Calculated properties

Within r2SCAN, GeTiZn2 (P4/mmm, No. 123) (on the lattice of HfZn2Ge) is found to have an in-plane ρλ product of 13.72 10⁻¹⁶ Ω m² and a c-axis resistivity–mean free path product of 16.27 10⁻¹⁶ Ω m².
Within r2SCAN, CaI2O2Sr2 (C2/m, No. 12) is found to have a compression modulus of 31 GPa.
Within r2SCAN+rVV10, MnIn2Se2S2 (C2) (at 600 K) is found to have an intragranular κ_lat along the a axis (grain size 100 nm) of 1.4 W/m-K, a phonon thermal conductivity in the b direction inside one 100 nm grain of 1.6 W/m-K and a κ_L along c in a single 100 nm grain of 1.4 W/m-K.
Within r2SCAN+rVV10 shifted to the HSE06 gap, HgK2S4Sn (C2, No. 5) is found to have a refractive index along the b axis at 589 nm of 2.21, a refractive index at 589 nm in a direction 18° from the a axis of 2.30 and a refractive index at 23° from [001] at a wavelength of 589 nm of 2.48.
AlIr6Zr (P4/mmm, No. 123) (+1% uniaxial strain along [001]) was studied in HSE06, where its cell volume per atom equals 15 Å3/atom.
Within PBEsol, LaMgPt2Zn2 (P-3m1, No. 164) is found to have a lowest optical-branch frequency at the BZ center (negative for an imaginary mode) of 62.09 cm^-1.
AuLaPdZn (R3m, No. 160) was studied in r2SCAN, where its dip position in the reflection spectrum equals 500 nm and its reflectance at the dip minimum equals 41 %.
Within r2SCAN, against HSE06's band edges, Au_Ga in GaN is found to have a donor ionisation energy (E_C − E_D) of 2.20 eV, an acceptor level position above E_v of 1.70 eV and an ionization energy of the deepest defect level, measured from the nearer band edge of 1.50 eV.
BiIn2 (Immm, No. 71) was studied in r2SCAN+rVV10, where its shortest In–Bi bond length equals 3.12 angstrom.
Within r2SCAN+U, MnPt3O6 (Cmmm) (at 300 K) is found to have an intragranular κ_lat along the a axis (grain size 100 nm) of 12 W/m-K, a phonon thermal conductivity in the b direction inside one 100 nm grain of 10 W/m-K and a κ_L along c in a single 100 nm grain of 20 W/m-K.
Within r2SCAN+rVV10, K6NbP4 (P6_3mc, No. 186) is found to have a V_zz at the Nb nucleus of 1.07 ×10²¹ V/m², an asymmetry parameter η of the Nb EFG tensor of 0.00, a magnitude of C_Q(Nb) of 8.26 MHz and a highest Nb NQR frequency of 1.38 MHz.
O9Ti2V4 (P-3c1, No. 165) was studied in Meep, on r2SCAN+U with the gap of HSE06, where its wire-grid polarization extinction ratio (PER) at 365 nm equals 2.1 dB and its TM transmittance of the wire grid at 365 nm equals 81 %.
Within vdW-DF-cx, antifluorite Mg2Pb is found to have a cell volume per atom of 27 Å3/atom. Experiment gives it a volume of 26.38 Å³/atom (293 K, diffraction).
AsN6PZn4 (Cm, No. 8) was studied in r2SCAN, where its mean interatomic distance between phosphorus and its 4 nearest neighbouring atoms equals 1.666 angstrom and its mean interatomic distance between arsenic and its 4 nearest neighbouring atoms equals 1.804 angstrom.
zinc-blende Ge0.5Si0.5 (at 600 K) was studied in r2SCAN, where its cubic force at classical thermal amplitudes (% of harmonic) equals 20, its four-phonon share of heat-carrying phonon scattering in per cent equals 26 and its percentage of lattice thermal conductivity from wave-like tunnelling equals 0.00.
NiPdTaTe3 (P2_1/m, No. 11) was studied in r2SCAN+rVV10, where its exfoliation energy equals 22.6 meV Å⁻², its energy cost per atom of exfoliating a layer equals 77 meV atom⁻¹, its monolayer density of states at the Fermi level equals 0.26 per eV per atom, its work function W of the 2D sheet equals 4.70 eV and its layer thickness between outermost atomic planes equals 3.99 angstrom.